DFT results

crystal & space group & observed & theory & result \\
\hline
Ta14NbMo & No. 65 & - & r²SCAN & distance to the convex hull 15 meV atom⁻¹; cohesive energy of the solid 7.74 eV/atom; DOS(E_F) 1.13 per eV per atom; bare linear specific-heat coefficient γ_b 42.6 mJ/(mol K²); mass per unit volume 15.81 g/cm3; energy of formation including the spin-orbit interaction -0.025 eV/atom \\
Ta5W4 & No. 139 & - & r²SCAN & distance to the convex hull 45 meV atom⁻¹; cohesive energy of the solid 8.01 eV/atom; DOS(E_F) 0.86 per eV per atom; bare linear specific-heat coefficient γ_b 18.27 mJ/(mol K²); mass per unit volume 17.86 g/cm3; energy of formation including the spin-orbit interaction -0.051 eV/atom \\
Pd3CuAl4 & No. 146 & - & r²SCAN & distance to the convex hull 0.0 meV atom⁻¹; cohesive energy of the solid 4.58 eV/atom; DOS(E_F) 0.19 per eV per atom; bare linear specific-heat coefficient γ_b 3.52 mJ/(mol K²); mass per unit volume 7.20 g/cm3 \\
YMgPdCu & No. 216 & - & r²SCAN & distance to the convex hull 75 meV atom⁻¹; cohesive energy of the solid 3.93 eV/atom; DOS(E_F) 0.62 per eV per atom; bare linear specific-heat coefficient γ_b 5.88 mJ/(mol K²); mass per unit volume 6.31 g/cm3 \\
Sc4Mn2Zn3C3 & No. 15 & - & r²SCAN & distance to the convex hull 70 meV atom⁻¹; cohesive energy of the solid 4.56 eV/atom; DOS(E_F) 0.27 per eV per atom; bare linear specific-heat coefficient γ_b 7.6 mJ/(mol K²); mass per unit volume 4.93 g/cm3 \\
HfPd & No. 63 & formation enthalpy = -134.8 kJ/mol (high-temperature mixing calorimetry at 1400 K) & r²SCAN & distance to the convex hull 0.0 meV atom⁻¹; cohesive energy of the solid 5.92 eV/atom; DOS(E_F) 0.57 per eV per atom; bare linear specific-heat coefficient γ_b 2.66 mJ/(mol K²); mass per unit volume 12.8 g/cm3; energy of formation including the spin-orbit interaction -0.687 eV/atom \\
Ag8Ga & No. 139 & - & r²SCAN & distance to the convex hull 14 meV atom⁻¹; cohesive energy of the solid 2.86 eV/atom; DOS(E_F) 0.26 per eV per atom; bare linear specific-heat coefficient γ_b 5.58 mJ/(mol K²); mass per unit volume 10.04 g/cm3 \\
RhPt2Cu & No. 166 & - & r²SCAN & distance to the convex hull 48 meV atom⁻¹; cohesive energy of the solid 5.25 eV/atom; DOS(E_F) 1.09 per eV per atom; bare linear specific-heat coefficient γ_b 10.24 mJ/(mol K²); mass per unit volume 16.39 g/cm3; energy of formation including the spin-orbit interaction -0.071 eV/atom \\
MgMnSnS4 & Imma & - & r²SCAN & distance to the convex hull 37 meV atom⁻¹; cohesive energy of the solid 3.83 eV/atom; DOS(E_F) 0.10 per eV per atom; bare linear specific-heat coefficient γ_b 1.68 mJ/(mol K²); mass per unit volume 3.60 g/cm3; energy of formation including the spin-orbit interaction -0.971 eV/atom \\
RuRh5B4 & C2/m & - & r²SCAN & distance to the convex hull 47 meV atom⁻¹; cohesive energy of the solid 6.15 eV/atom; DOS(E_F) 0.57 per eV per atom; bare linear specific-heat coefficient γ_b 13.5 mJ/(mol K²); mass per unit volume 9.86 g/cm3 \\
RbCuCrTeSeS & No. 11 & - & r²SCAN & distance to the convex hull 31 meV atom⁻¹; cohesive energy of the solid 3.47 eV/atom; DOS(E_F) 0.26 per eV per atom; bare linear specific-heat coefficient γ_b 3.66 mJ/(mol K²); mass per unit volume 4.93 g/cm3; energy of formation including the spin-orbit interaction -0.818 eV/atom \\
CaNi2Zn3 & P6/mmm & - & r²SCAN & distance to the convex hull 0.0 meV atom⁻¹; cohesive energy of the solid 2.94 eV/atom; DOS(E_F) 0.50 per eV per atom; bare linear specific-heat coefficient γ_b 7.14 mJ/(mol K²); mass per unit volume 6.37 g/cm3 \\
CaRh3Sb2 & No. 12 & - & r²SCAN & distance to the convex hull 26 meV atom⁻¹; cohesive energy of the solid 4.60 eV/atom; DOS(E_F) 0.45 per eV per atom; bare linear specific-heat coefficient γ_b 6.42 mJ/(mol K²); mass per unit volume 8.44 g/cm3; energy of formation including the spin-orbit interaction -0.674 eV/atom \\
Y3Mg3RhGa2 & No. 189 & - & r²SCAN & distance to the convex hull 26 meV atom⁻¹; cohesive energy of the solid 3.76 eV/atom; DOS(E_F) 0.72 per eV per atom; bare linear specific-heat coefficient γ_b 15.21 mJ/(mol K²); mass per unit volume 4.88 g/cm3 \\
LaYBi2 & No. 166 & - & r2SCAN+rVV10 & distance to the convex hull 5 meV atom⁻¹; cohesive energy of the solid 4.63 eV/atom; DOS(E_F) 0.11 per eV per atom; bare linear specific-heat coefficient γ_b 1.00 mJ/(mol K²); mass per unit volume 7.96 g/cm3; energy of formation including the spin-orbit interaction -1.205 eV/atom \\
Ti4NbZn3 & Pmmm & - & r²SCAN & distance to the convex hull 27 meV atom⁻¹; cohesive energy of the solid 3.87 eV/atom; DOS(E_F) 0.70 per eV per atom; bare linear specific-heat coefficient γ_b 13.20 mJ/(mol K²); mass per unit volume 6.27 g/cm3 \\
Tl5PaS6 & C2/m & - & r2SCAN+rVV10 & distance to the convex hull 19 meV atom⁻¹; cohesive energy of the solid 3.87 eV/atom; DOS(E_F) 0.57 per eV per atom; bare linear specific-heat coefficient γ_b 16.2 mJ/(mol K²); mass per unit volume 7.52 g/cm3; energy of formation including the spin-orbit interaction -0.734 eV/atom \\
AgPt2S4 & No. 227 & - & r²SCAN & distance to the convex hull 57 meV atom⁻¹; cohesive energy of the solid 4.06 eV/atom; DOS(E_F) 0.63 per eV per atom; bare linear specific-heat coefficient γ_b 10.43 mJ/(mol K²); mass per unit volume 7.69 g/cm3; energy of formation including the spin-orbit interaction -0.340 eV/atom \\
Ni12Ge3Sb & No. 123 & - & r²SCAN & distance to the convex hull 13 meV atom⁻¹; cohesive energy of the solid 4.58 eV/atom; DOS(E_F) 0.33 per eV per atom; bare linear specific-heat coefficient γ_b 12.3 mJ/(mol K²); mass per unit volume 9.50 g/cm3; energy of formation including the spin-orbit interaction -0.201 eV/atom \\
Au7Sn & No. 12 & - & r²SCAN & distance to the convex hull 40 meV atom⁻¹; cohesive energy of the solid 3.39 eV/atom; DOS(E_F) 0.30 per eV per atom; bare linear specific-heat coefficient γ_b 5.68 mJ/(mol K²); mass per unit volume 17.06 g/cm3; energy of formation including the spin-orbit interaction 0.013 eV/atom \\
Sc2Rh5Sb & No. 55 & - & r²SCAN & distance to the convex hull 0.0 meV atom⁻¹; cohesive energy of the solid 5.59 eV/atom; DOS(E_F) 0.53 per eV per atom; bare linear specific-heat coefficient γ_b 10.00 mJ/(mol K²); mass per unit volume 9.70 g/cm3; energy of formation including the spin-orbit interaction -0.858 eV/atom \\
La3Ag4Zn2 & No. 12 & - & r²SCAN & distance to the convex hull 6 meV atom⁻¹; cohesive energy of the solid 3.24 eV/atom; DOS(E_F) 0.70 per eV per atom; bare linear specific-heat coefficient γ_b 14.85 mJ/(mol K²); mass per unit volume 7.54 g/cm3 \\
Y5Sn2Ge2 & No. 64 & - & r²SCAN & distance to the convex hull 18 meV atom⁻¹; cohesive energy of the solid 4.81 eV/atom; DOS(E_F) 0.36 per eV per atom; bare linear specific-heat coefficient γ_b 7.74 mJ/(mol K²); mass per unit volume 5.73 g/cm3; energy of formation including the spin-orbit interaction -0.933 eV/atom \\
La8Ge3Sb3 & C2 & - & r2SCAN+rVV10 & distance to the convex hull 9 meV atom⁻¹; cohesive energy of the solid 5.04 eV/atom; DOS(E_F) 0.89 per eV per atom; bare linear specific-heat coefficient γ_b 29.4 mJ/(mol K²); mass per unit volume 6.52 g/cm3; energy of formation including the spin-orbit interaction -1.155 eV/atom \\
Pt5GaP & No. 123 & - & r²SCAN & distance to the convex hull 0.0 meV atom⁻¹; cohesive energy of the solid 5.44 eV/atom; DOS(E_F) 0.14 per eV per atom; bare linear specific-heat coefficient γ_b 2.31 mJ/(mol K²); mass per unit volume 16.94 g/cm3; energy of formation including the spin-orbit interaction -0.454 eV/atom \\
RhGe2Te2Se2 & C2/m & - & r2SCAN+rVV10 & distance to the convex hull 84 meV atom⁻¹; cohesive energy of the solid 3.76 eV/atom; DOS(E_F) 0.32 per eV per atom; bare linear specific-heat coefficient γ_b 5.25 mJ/(mol K²); mass per unit volume 6.52 g/cm3; energy of formation including the spin-orbit interaction -0.280 eV/atom \\
Y2MgZn7 & No. 115 & - & r²SCAN & distance to the convex hull 32 meV atom⁻¹; cohesive energy of the solid 2.35 eV/atom; DOS(E_F) 0.53 per eV per atom; bare linear specific-heat coefficient γ_b 12.4 mJ/(mol K²); mass per unit volume 5.95 g/cm3 \\
Ti3CoC & No. 63 & - & r²SCAN & distance to the convex hull 86 meV atom⁻¹; cohesive energy of the solid 5.81 eV/atom; DOS(E_F) 0.62 per eV per atom; bare linear specific-heat coefficient γ_b 7.30 mJ/(mol K²); mass per unit volume 5.45 g/cm3 \\
CsKBaCdBi2 & No. 26 & - & r2SCAN+rVV10 & distance to the convex hull 28 meV atom⁻¹; cohesive energy of the solid 2.40 eV/atom; DOS(E_F) 0.008 per eV per atom; bare linear specific-heat coefficient γ_b 0.114 mJ/(mol K²); mass per unit volume 5.73 g/cm3; energy of formation including the spin-orbit interaction -0.672 eV/atom \\
Pd8Ag2Bi & No. 12 & - & r²SCAN & distance to the convex hull 3 meV atom⁻¹; cohesive energy of the solid 3.84 eV/atom; DOS(E_F) 0.44 per eV per atom; bare linear specific-heat coefficient γ_b 11.4 mJ/(mol K²); mass per unit volume 11.98 g/cm3; energy of formation including the spin-orbit interaction -0.112 eV/atom \\
Mg3Pd2Ga & Fd-3m & - & r²SCAN & distance to the convex hull 0.0 meV atom⁻¹; cohesive energy of the solid 3.30 eV/atom; DOS(E_F) 0.40 per eV per atom; bare linear specific-heat coefficient γ_b 5.70 mJ/(mol K²); mass per unit volume 5.68 g/cm3 \\
ScAs & No. 194 & ScAs (Fm-3m): cohesive energy = 945 kJ/mol, or 4.9 eV per atom (heats of formation) & r²SCAN & distance to the convex hull 83 meV atom⁻¹; cohesive energy of the solid 4.96 eV/atom; DOS(E_F) 0.12 per eV per atom; bare linear specific-heat coefficient γ_b 0.56 mJ/(mol K²); mass per unit volume 4.71 g/cm3 \\